Computed values

| Crystal | Space group | System | expt. | Method | Remark | Result |
|---|---|---|---|---|---|---|
| trigonal CaNpZrO6 | P-31c | - | - | r²SCAN+U | - | atomic volume 14 Å³/atom |
| MgTe | F-43m | - | band gap 3.6 eV | evGW0 | - | calculated VBM–CBM gap 4.3 eV |
| tetragonal Ni5GeS2 | I4/mmm | freestanding sheet, 2 ML | - | rVV10 | - | cleavage energy 0.6 J m-2 |
| hexagonal Ba2IrGa3 | P63/mmc | - | - | r²SCAN | - | position of the reflectivity dip 520 nm; minimum reflectance of the dip 41 % |
| ScZr2Ir4Zn | R-3m | - | - | r²SCAN | - | plasma energy 4.03 eV; rms electron group velocity at E_F 5.00 ×10⁵ m/s; ρ_0 × λ 16.2 ×10⁻¹⁶ Ω m²; smallest principal plasma frequency 4.02 eV; plasma frequency along the direction where it is highest 4.03 eV; resistivity × MFP along the best axis 16.0 ×10⁻¹⁶ Ω m² |
| tetragonal La4Rh2Pd | I-42d | - | - | r²SCAN | - | position of the reflectivity dip 460 nm; minimum reflectance of the dip 50 % |
| ZrS2Br2 | C2/m | +2% biaxial strain in the (001) plane, other dimensions held | - | rVV10 | - | calculated VBM–CBM gap 1.4 eV |
| tetragonal ZnRh2NiC | P4/mmm | - | - | GGA-PBEsol | - | minimum optical phonon frequency ω_min at the Γ point (imaginary modes negative) 94.78 cm⁻¹ |
| (10-10) trigonal La3Bi2Se surface | P-3m1 | 15.7-Å-thick slab | - | HSE03 | - | density of states within about 0.2 eV of the Fermi energy 0.377 states/eV per atom |
| amorphous In2O3 | - | Cu interstitial defect (Cu_i), mean value for the sites sampled | - | HSE | this method failed its lab check; a learned potential made the glass | (3+/2+) CTL above the VBM 0.57 eV; (3+/2+) CTL below the CBM 1.55 eV |
| orthorhombic Sr5Ca | Pmmn | - | - | r²SCAN | - | total magnetic moment per atom 0.2 Bohr magnetons per atom |
| (11-20) hexagonal Pt2Zn4AlSi surface | P-6m2 | 10.4-Å-thick slab | - | EV93 | - | density of states within about 0.2 eV of the Fermi energy 0.261 states/eV per atom |
| MoTi4N5 | I4/mmm | - | - | GGA-PBEsol | - | atomic volume 9 Å³/atom |
| orthorhombic PdHg2Sn | Cmce | - | - | r²SCAN+rVV10 | - | ρ_calc 11.77 g/cm3; E_hull (compound itself excluded from the hull) 160 meV/atom; E_coh per atom 2.46 eV atom⁻¹; DOS(E_F) 0.43 per eV per atom |
| α-niobium oxyphosphate | - | - | - | r²SCAN | without LO-TO splitting | highest Γ-point phonon frequency 1172 cm⁻¹ |
| monoclinic Ca6Co3FeO12 | C2 | - | - | r²SCAN+U | - | C44 66.5 GPa; C55 108 GPa; C66 70.0 GPa; C15 37.0 GPa; C25 -13.0 GPa; C35 8.3 GPa |
| rhombohedral CdSiF6 | R-3 | - | - | r²SCAN | - | unit-cell edge length a 4.979 angstrom; unit-cell edge length c 13.68 angstrom; ρ_calc 4.318 g/cm3; average nearest-neighbor distance ⟨d_NN⟩ 1.765 angstrom |
| monoclinic Y3Cu2Sn4 | C2/m | - | - | r²SCAN | metallic, and in good metals electrons carry most of the heat | ratio of bulk modulus to shear modulus 2.02; speed of longitudinal sound waves 4.32 km/s; sound velocity v_T (shear mode) 2.36 km/s; average sound velocity 2.63 km/s; T_D 275 K; κ_L,min 0.62 W/m-K |
| Mg2Ta2O7 | P-1 | - | - | r²SCAN | - | conduction-band density-of-states effective mass 2.0 m_e; CB effective density of states at 300 K 7.3e+19 cm⁻³; energy difference between the first and second conduction bands 0.72 eV; hole effective mass 3.2 m_e; valence band DOS mass 5.4 m_e; hole effective density of states (Nv) at 300 K 3.1e+20 cm⁻³ |
| rhombohedral ordered Si0.25Ge0.75 | R3m | - | - | r²SCAN | - | minimum optical phonon frequency ω_min at the Γ point (imaginary modes negative) 58.93 cm⁻¹ |
| rhombohedral cesium dichloroiodide (CsICl2) | R-3m | - | - | r²SCAN+rVV10 shifted to the HSE06 gap | - | calculated onset energy in excess of the band gap E_g 0.33 eV; E_onset (direct absorption, α = 10/μm) 5.15 eV; optical absorption coefficient for vertical transitions at a wavelength of 589 nm 0.00 per μm; theoretical maximum power conversion efficiency of a 0.5 μm thick solar cell from direct absorption 0.8 % |
| orthorhombic TiNb2Ge | Cmcm | - | - | r²SCAN | - | C44 53.4 GPa; C55 84.9 GPa; C66 55.3 GPa |
| orthorhombic cesium tribromide (CsBr3) | Pnma | - | - | r²SCAN+rVV10 | - | ratio of bulk modulus to shear modulus 3.12; speed of longitudinal sound waves 2.07 km/s; sound velocity v_T (shear mode) 0.98 km/s; average sound velocity 1.10 km/s; T_D 98 K; κ_L,min 0.20 W/m-K |
| monoclinic KNaMnBr4 | P21/m | - | - | r²SCAN+U+rVV10 | - | conduction-band density-of-states effective mass 0.41 m_e; CB effective density of states at 300 K 6.6e+18 cm⁻³; separation between the lowest conduction band and the next one of the same spin 0.18 eV; hole effective mass 1.6 m_e; valence band DOS mass 4.2 m_e; hole effective density of states (Nv) at 300 K 2.2e+20 cm⁻³ |